Calculated properties

Li2 Mg2 O12 S3 (Pbcn) | r2SCAN | distance to the convex hull 0.0 meV/atom | crystal binding energy relative to isolated atoms 4.71 eV per atom | density ρ 2.57 g/cm³
As1 Cd1 Gd1 O1 (P4/nmm), on the lattice of GdZnAsO | LDA+U+SOC | net magnetic moment μ 1.74 μB/atom
Cr3 Se8 (R-3) | r2SCAN | net magnetic moment μ 0.73 μB/atom
Ga1 In6 Sn5 (Immm) | r2SCAN | calculated band gap with SOC 0.00 eV
Au2 P1 Rb1 Se4(001) surface (I222), 13.1 Å film | r²SCAN+D3(BJ)-ATM | surface energy γ 0.24 J m-2
Be1 Na1 Sb1 (P6<sub>3</sub>/mmc) | r2SCAN | atomic volume 23.1 Å³/atom [lab value: volume = 23.10 Å³/atom (diffraction)]
F1 P1 Rh1 Sr1 (P4/nmm), In dopant on a Rh site (In<sub>Rh</sub>), 1 in 8 | HSE03 | DOS within ~0.4 eV of E<sub>F</sub> 0.264 states/eV per atom
C8H5NO6 (C2/c) | r²SCAN+rVV10 | E(VB) − E(VB−1) 0.00 eV
Ga2 Se2 Te1 (I4<sub>1</sub>md), Pd dopant on a Ga site (Pd<sub>Ga</sub>), 1 in 12 | HSE06 | substitutional energy 2.36 eV
Cl7 Tl4 V1 (C2/m) | HSE06 | highest V on-site moment magnitude within atom-centered spheres 1.75 μB
Ga1 Sb5 Ti10 (I422) | r2SCAN | total m<sub>s</sub> (with SOC) 0.86 μB per formula unit
Sb1 Sc6 Te2 (Pnma) | r2SCAN | Sc 3d projected DOS at the Fermi level (states/eV per Sc atom) 0.93 | Sb 5s projected DOS at the Fermi level (states/eV per Sb atom) 0.004 | Sb 5p projected DOS at the Fermi level (states/eV per Sb atom) 0.039 | Te 5s projected DOS at the Fermi level (states/eV per Te atom) 0.004 | Te 5p projected DOS at the Fermi level (states/eV per Te atom) 0.037
C13H12N2O (P-1) | r²SCAN+rVV10 | single-crystal elastic constant C44 5.6 GPa | single-crystal elastic constant C55 7.5 GPa | single-crystal elastic constant C66 7.4 GPa | single-crystal elastic constant C14 -0.7 GPa | single-crystal elastic constant C15 0.4 GPa | single-crystal elastic constant C16 -2.6 GPa
Au1 Ge1 La1 (P6<sub>3</sub>mc) | r2SCAN | unscreened plasma energy ħω_pl 1.5 eV | square root of the mean-square Fermi velocity 0.32 ×10⁶ m/s | logarithmic average phonon frequency ω<sub>log</sub> 9.1 meV | coupling-weighted RMS phonon energy 12 meV | electron-phonon coupling constant λ times mean square phonon energy 36 meV² | phonon energy at 50% of the integrated e-ph coupling strength λ 9.3 meV
Cu1 Pt3 Si6 (R-3m) | r2SCAN | enthalpy of formation -0.37 eV per atom
W2Co5Rh (Amm2) | r2SCAN | enthalpy of formation 0.05 eV per atom
As1 At3 P2 Sr6 (C2/m), C2/m order with 33% unlike pairs | HSEsol | calculated band-gap energy 2.15 eV
P2<sub>1</sub>2<sub>1</sub>2<sub>1</sub> ZnO<sub>2</sub>H<sub>2</sub>(101) on a P6<sub>3</sub>mc ZnO(10-10) substrate | r²SCAN+rVV10 | W<sub>sep</sub> 1.29 J m-2 | shortest nearest-neighbor distance across the interface 1.62 angstrom | potential step due to the interface dipole -0.299 eV
C10H18Cu3N4O16P4 (P-1) | r²SCAN+rVV10 | K<sub>0</sub> 47 GPa
MgTeO4 (F-43m) | MS1 | atomic volume 26.7 Å³/atom
NH4Co(HCO2)Cl2 (C2/c) | r²SCAN+U+rVV10 shifted to the HSE06 gap | refractive index n for 589 nm light polarised nearly normal to the b–c plane 1.65 | refractive index at 589 nm for light polarized along b 1.66 | index of refraction at 589 nm for light polarized 7° from the c-axis 1.79
LaY15O24 (C2), (001) surface, ending in YO2 over O, 2 Y, YO3 and YO2, from the bulk band edges | r2SCAN | valence band maximum below the vacuum level 5.26 eV
InS (P63/mmc), at 600 K | r²SCAN+rVV10 | lattice contribution to the thermal conductivity parallel to a 6.5 W/m·K | κ<sub>ph</sub> ∥ b 6.5 W/m·K | lattice part of the thermal conductivity along c 1.0 W/m·K
C18H14ClNO4 (P-1) | r²SCAN+rVV10 | distance to the convex hull 253 meV/atom | crystal binding energy relative to isolated atoms 5.19 eV per atom | density ρ 1.55 g/cm³
La2Tc2Br (P63/mmc) | r²SCAN+rVV10 | unscreened plasma frequency 2.03 eV | r.m.s. Fermi speed 3.11 ×10⁵ m/s | ρλ 38.4 ×10⁻¹⁶ Ω m² | ħω_p,min 0.58 eV | largest principal plasma frequency 2.46 eV | resistivity–mean free path product along the best axis 26.7 ×10⁻¹⁶ Ω m²
ordered WS<sub>1.5</sub>Te<sub>0.25</sub>Se<sub>0.25</sub> (Pm) | r²SCAN+D3(BJ) | atomic volume 19.2 Å³/atom
O6 Se2 Ti1 (P2<sub>1</sub>/c), Ta dopant on a Ti site (Ta<sub>Ti</sub>), in the growth that favours it most | r²SCAN with HSE06 band edges (remark: further charges may be stable) | formation energy with the Fermi level at midgap -0.30 eV
C2H8ClNOGe (P-1), at 3 GPa | rVV10 | calculated band-gap energy 3.62 eV
Ga2 S1 Te3 Zn1 (P1) | r²SCAN+SOC | 900 K intrinsic carrier concentration 1.3e+16 cm^-3
N2 S3 Sc4 (C2/m) | r2SCAN | vibrational frequency with the highest IR intensity 649 cm-1 | maximum IR mode intensity 3996 km/mol | infrared intensity sum 11744 km/mol | maximum polar-mode LO frequency ω<sub>LO</sub> 795 cm-1
Ti2Rh3Cu (P-3m1) | r2SCAN | shear modulus G 69.3 GPa | Young's modulus 188 GPa | Poisson ratio 0.35 | density ρ 9.31 g/cm³ | B 214 GPa | A^U 0.95
RbTlCu2I4 (I222) | r²SCAN+rVV10 | I NQCC (absolute value) 454 MHz | max. NQR freq. (I) 130 MHz